With r2SCAN, we obtain for Sr3CaSn4O12 [Pm] (remark: without LO-TO splitting) an ω_max(Γ) of 743 1/cm.
Calculations on Ca2ZnO3 [Immm] with r2SCAN (remark: has imaginary modes; without LO-TO splitting) yield an ω_max(Γ) of 475 1/cm.
Calculations on tetragonal ordered Cd0.25Zn0.75Se [P-4m2, #115] with CHGNet 0.3.0 (machine-learned potential) (remark: without LO-TO splitting) yield an ω_max(Γ) of 195 1/cm.
With HSE06, we obtain for Ti6InBi [P-6m2] (remark: without LO-TO splitting) an ω_max(Γ) of 275 1/cm.
With EAM (force field), we obtain for orthorhombic MoPt [Pmma, #51] (remark: without LO-TO splitting) an ω_max(Γ) of 175 1/cm.
With r2SCAN, we obtain for Ba2FeTaO6 [Fm-3m] (remark: not the ground state; without LO-TO splitting) an ω_max(Γ) of 788 1/cm.
With r²SCAN+U, we obtain for rhombohedral NiSc2TiO6 [R3, #146] (remark: without LO-TO splitting) an ω_max(Γ) of 688 1/cm.
Calculations on monoclinic Ba4SbICl4 [Cm, #8] (uniaxial strain ε = +0.5% along [010]) with PBEsol (remark: without LO-TO splitting) yield an ω_max(Γ) of 187 1/cm.
With rVV10, we obtain for delta-GaSe [P63mc, #186] (uniaxial strain ε = -2% along [1-100]) (remark: without LO-TO splitting) an ω_max(Γ) of 291 1/cm. As measured, unstrained GaSe (ε, P-6m2) has a highest zone-centre phonon of 307.8 cm⁻¹ (single crystal, 298 K, A1', highest Raman-active mode, Raman scattering).
With r2SCAN, we obtain for β-K2SO4-type Ba2SiO4 (remark: without LO-TO splitting) an ω_max(Γ) of 933 1/cm. When Ba2SiO4 (Pnma) is measured, the highest zone-centre phonon is 910 cm⁻¹ (powder, Raman).
With r2SCAN, we obtain for AuSnIrSe3 [Cmcm] (remark: has imaginary modes; without LO-TO splitting) an ω_max(Γ) of 248 1/cm.
Calculations on cubic ordered Cd0.75Zn0.25O [P-43m, #215] (under biaxial strain of -0.5% in the (110) plane) with MACE-MPA-0+D3(BJ) (machine-learned potential) (remark: without LO-TO splitting) yield an ω_max(Γ) of 493 1/cm.
Calculations on orthorhombic CoPt [Pmma, #51] with HSE06 (remark: doubtful: the run may have ended in a false, metastable or unconverged electronic or spin state; without LO-TO splitting) yield an ω_max(Γ) of 216 1/cm.
Calculations on tetragonal Zr4AgGa [I422, #97] with HSE06 (remark: without LO-TO splitting) yield an ω_max(Γ) of 271 1/cm.
Calculations on GaAl3As4 [R3m] (-2% biaxial strain in the (0001) plane) with PBEsol (remark: without LO-TO splitting) yield an ω_max(Γ) of 385 1/cm.
Calculations on SnTa3S6 [P63/mcm] with r2SCAN (remark: without LO-TO splitting) yield an ω_max(Γ) of 379 1/cm.